crystal; symmetry; system; functional; result; experiment
C12H12Br2Cl2CuN2; P-1; -; r2SCAN+D3(BJ); "lattice constant a 6.141 Å; unit-cell edge length b 7.288 Å; c 9.450 Å; density ρ 2.152 g/cm^3; ⟨dNN⟩ 1.293 Å"; a = 6.095, b = 7.472, c = 9.565 Å (single crystal, 111 K, single-crystal X-ray diffraction, on the paper's own axes)
TiHf₂Se₃S₃; P1; pressure: 3 GPa; r2SCAN+D3(BJ); "lattice constant a 6.185 Å; unit-cell edge length b 6.193 Å; c 6.748 Å; density ρ 6.418 g/cm^3; ⟨dNN⟩ 2.490 Å; d_min(Se–first shell) 2.551 Å"; -
BiAlS₂; C2/m; lead replacing aluminum, on 1 of 8 sublattice sites; r²SCAN; "lattice constant a 6.173 Å; unit-cell edge length b 3.578 Å; c 8.522 Å; mean dopant-site bond length (CN = 6) 2.692 Å; relative change in mean atomic volume 3.497 %"; -
ordered Ba₀.₅Sr₀.₅Cl₂; P4/mmm; -; HSE; "lattice constant a 5.068 Å; c 7.206 Å; density ρ 3.290 g/cm^3; ⟨dNN⟩ 3.082 Å; d_min(Ba–first shell) 3.151 Å; largest Ba–ligand distance in the first coordination shell 3.151 Å"; -